Calculated properties

| compound | symmetry | case | theory | remark | result | experimental value |
|---|---|---|---|---|---|---|
| InBi | P4/nmm | - | r²SCAN | - | SC gap 0.064 meV; London penetration length 74 nm; ξ 1500 nm; renormalized Sommerfeld coefficient γ<sub>0</sub>(1 + λ<sub>ep</sub>) 1.9 mJ/(K² mol of formula units); spin-summed density of states at the Fermi energy 0.27 per eV per atom; intraband plasma frequency Ω<sub>p</sub> 3.3 eV | - |
| tetragonal copper cadmium germanium selenide | - | antimony substituting for selenium, 1 out of 16 | GGA-PBEsol | - | substitution energy E<sub>sub</sub> 1.27 eV | - |
| tetragonal zinc bromide | I4<sub>1</sub>/acd, No. 142 | - | GGA-PBEsol | - | calculated electronic band gap 3.34 eV | - |
| BaSr2Hg4 | Immm | - | HSE06 | - | E<sub>f</sub> -0.54 eV/atom | - |
| monoclinic C<sub>9</sub>H<sub>14</sub>O<sub>5</sub> | P2<sub>1</sub>, No. 4 | - | r²SCAN+rVV10 | - | electron effective mass along the b axis 5.5 m_e; effective mass of electrons at an angle of 4° to the crystallographic a axis 37 m_e | - |
| monoclinic MnFe<sub>4</sub>Pt<sub>3</sub> | Pm, No. 6 | biaxially strained by +2% in the (001) plane | r²SCAN | doubtful: the cells may differ in a second way, such as a distortion that only some of them made, so their differences needn't come from the stated change | net spin moment 0.01 Bohr magnetons per atom | - |
| trigonal Zr<sub>3</sub>RuRh<sub>2</sub> | P-3m1, No. 164 | - | GGA-PBEsol | without LO-TO splitting | highest Γ-point phonon frequency 192 cm^-1 | - |
| Rb2OsO2F4 | C2/m | - | r²SCAN | - | effective mass of electrons 8.40 m_e | - |
| orthorhombic Ag<sub>2</sub>PdO<sub>2</sub> | Immm, No. 71 | - | r²SCANh | - | lattice parameter a 3.008 angstrom; length of lattice vector b 4.538 angstrom; lattice constant c 9.971 angstrom | a = 3.008 Å (X-ray powder diffraction, on the paper's own axes) |
| rhombohedral Zr<sub>2</sub>Ru<sub>3</sub>Sb<sub>2</sub> | R3m, No. 160 | electrons as charge carriers | r²SCAN with spin–orbit coupling | The undoped crystal's own electrons and holes change the coefficient by 10 μV/K or more up to 10¹⁹ per cm³ at 600 K and up to 10²⁰ at 900 K, and the second set's often at heavier doping and lower temperature too. Those values, of which some even have their sign reversed, hang on the gap, and on giving electrons and holes the same relaxation time. HSE06 gives these bands a gap of 1.15 eV | (S²σ/τ)_max at T = 300 K 35 ×10¹⁰ W/(m K² s); (S²σ/τ)_max at T = 600 K 45 ×10¹⁰ W/(m K² s); (S²σ/τ)_max at T = 900 K 45 ×10¹⁰ W/(m K² s) | - |
| tetragonal La<sub>2</sub>YAlO<sub>6</sub> | I4/m, No. 87 | - | MACE-MPA-0 (machine-learned potential) | - | minimum optical phonon frequency ω<sub>min</sub> at the Γ point (imaginary modes negative) -149.6 cm^-1 | - |
| fergusonite lutetium niobate | - | uniaxial strain ε = +2.4% along [100] | r²SCAN | - | static ε<sub>r</sub> 20.4 | unstrained LuNbO4 (C2/c): static permittivity 17.4 (ceramic, microwave frequency (GHz)) |
| monoclinic zinc azide | C2, No. 5 | - | r²SCAN | - | ratio of bulk modulus to shear modulus 2.62; longitudinal elastic wave velocity (v<sub>l</sub>) 3.50 km/s; v<sub>t</sub> 1.76 km/s; average speed of sound 1.97 km/s; characteristic Debye temperature Θ 243 K; minimal lattice thermal conductivity (k<sub>min</sub>) 0.67 W/(m·K) | - |
| tetragonal MnRh<sub>4</sub>CuGa<sub>2</sub> | P4/mmm, No. 123 | - | r²SCAN | - | volume 13.3 A^3/atom | - |
| monoclinic LaYTa<sub>2</sub>O<sub>8</sub> | P2, No. 3 | biaxially strained by +2.4% in the (001) plane | r²SCAN | - | d<sub>max</sub> from Ta to its first coordination shell 2.220 angstrom; ε<sub>zz</sub> (z normal to the (001) plane) -1.700 % | - |
| cubic Ca<sub>6</sub>HfS<sub>8</sub> | Fm-3m, No. 225 | - | r²SCAN | - | gravimetric heat capacity at constant volume (298 K) 0.508 J g⁻¹ K⁻¹ | - |